{"formula": "tungsten disulfide", "sg": "P6₃/mmc", "case": "sheet, layer number N = 1", "xc": "PBE+D3(BJ)", "energy of cleavage [J m⁻²]": 0.55}
{"formula": "Hf₂CB", "sg": "R3̄m", "xc": "optB88-vdW", "theoretical E_gap [eV]": 0.00}
{"formula": "YScInN₃", "sg": "I4mm", "xc": "PET-MAD-S 1.6 (machine-learned potential)", "shear modulus (VRH average) [GPa]": 112.1, "E_Hill [GPa]": 277.4, "elastic stiffness constant C11 [GPa]": 343.8, "elastic stiffness constant C12 [GPa]": 72.65, "elastic stiffness constant C13 [GPa]": 119.4, "elastic stiffness constant C33 [GPa]": 273.2}
{"formula": "β-Ti3Au", "sg": "Pm-3n", "xc": "isotropic Eliashberg theory in PBEsol", "superconducting Tc within the isotropic approximation to Eliashberg theory [K]": 0.3, "observed": "superconducting temperature 1 K (A15, highest reported at stoichiometric composition)"}
{"formula": "L12 YPt3", "sg": "Pm-3m", "case": "compare: elements", "xc": "PBEsol", "GGA-PBEsol atomic volume [Å3/atom]": 16.76, "PBEsol formation enthalpy ΔHf at 0 K [eV atom⁻¹]": -0.991, "observed": "volume 16.84 Å³/atom (diffraction), formation enthalpy -347.6 kJ/mol (direct synthesis calorimetry)"}
{"formula": "InB₇N₈", "sg": "Cm", "xc": "PBE+D3(BJ)", "enthalpy of formation [eV atom⁻¹]": -0.87}
{"formula": "cubic strontium titanate", "sg": "Pm3̄m", "xc": "LDA (VWN)", "theoretical minimum vertical band gap [eV]": 2.098, "observed": "smallest direct gap 3.75 eV (cubic perovskite)"}
{"formula": "Ag", "sg": "Fm-3m", "xc": "PBE", "volume [Å3/atom]": 17.9, "observed": "volume 17.05 Å³/atom (293 K, diffraction)"}
{"formula": "Rb₂BiCl₃F₂", "sg": "P2₁/m", "xc": "r2SCAN+rVV10", "calculated density [g/cm3]": 4.22, "decomposition energy ΔEd (compound minus competing phases) [meV per atom]": 65, "energy of cohesion [eV atom⁻¹]": 3.44}
{"formula": "zinc blende ZnS", "sg": "F4̄3m", "case": "+0.75% shear deformation between [001] and [110]", "xc": "PBEsol", "total (electronic + ionic) dielectric constant": 9.0, "observed": "unstrained ZnS (F-43m): static permittivity 8.37 (300 K)"}
{"formula": "CaLi", "sg": "Pm3̄m", "xc": "PBEsol", "Debye temperature from elastic wave velocities [K]": 281.6}
{"formula": "7 µm zinc-blende SiC layer doped at 1×10¹⁶ cm⁻³", "xc": "VASP (mBJ)", "V_(BR) [V]": 600, "hole ionisation threshold energy [eV]": 3.68}
{"formula": "indium phosphide", "case": "+1% equibiaxial strain in (111)", "xc": "HSE06@PBE", "theoretical E_gap [eV]": 1.17, "observed": "InP (F-43m): band gap 1.3 eV (p-type)"}
{"formula": "Mg₂AlTaO₆", "sg": "R3", "xc": "PBE", "calculated density [g/cm3]": 5.57, "decomposition energy ΔEd (compound minus competing phases) [meV per atom]": 36, "energy of cohesion [eV atom⁻¹]": 6.17}
{"formula": "Ba₃Au", "sg": "Immm", "xc": "PBEsol with the coupling to phonons", "Sommerfeld coefficient [mJ/(mol K²)]": 11.39}
{"formula": "HfO", "sg": "P-62m", "xc": "PET-OMAD", "MLIP-predicted thermal pressure coefficient αK_T at 300 K [MPa/K]": 5.15}
{"formula": "Hf₂Ir", "sg": "I4/mcm", "xc": "MACE-MPA-0 (machine-learned potential)", "enthalpy of formation [eV atom⁻¹]": -0.70}
{"formula": "uranium monosilicide", "sg": "Pnma", "xc": "r²SCAN", "calculated density [g/cm3]": 11.75, "energy of cohesion [eV atom⁻¹]": 5.43, "Fermi-level density of states [per eV per atom]": 1.07, "observed": "density 10.4 g/cm³ (orthorhombic, theoretical density)"}
{"formula": "In2O3: In2O3 with 3 O and 1 H added, in charge state −1, structure 7d98ce", "xc": "Our DFT code (PBEsol)", "energy change from the start [eV]": 0.08}
{"formula": "K3Tl5Cu12Te16", "sg": "P4/mmm", "case": "wavelength: 555, thickness: 200", "xc": "PBEsol", "polarization contrast in reflectance at 555 nm [points]": 10}
{"formula": "orthorhombic CsPbCl3", "sg": "Pnma", "case": "ion: Cl, by: vacancy", "xc": "the learned potential PET-MAD (on structures that it relaxed and DFT didn't)", "chlorine vacancy migration energy Em (machine-learning interatomic potential) [eV]": 0.26, "3D percolation barrier for chlorine vacancy hopping, computed with a machine-learning force field (MLFF) [eV]": 0.29}
{"formula": "boron nitride", "sg": "Fmm2", "case": "external pressure of 2 GPa", "xc": "GW (G0W0 from PBE)", "theoretical minimum vertical band gap [eV]": 6.140, "observed": "BN (hexagonal (layered), P63/mmc): smallest direct gap 6.42 eV (film, 300 K, photocurrent excitation spectroscopy)"}
{"formula": "thallium hexafluorosilicate", "sg": "Fm3̄m", "xc": "r2SCAN+rVV10", "total (electronic + ionic) dielectric constant": 10.5}
{"formula": "NaCoSi", "sg": "P4/nmm", "xc": "r²SCAN", "volume [Å3/atom]": 17.0}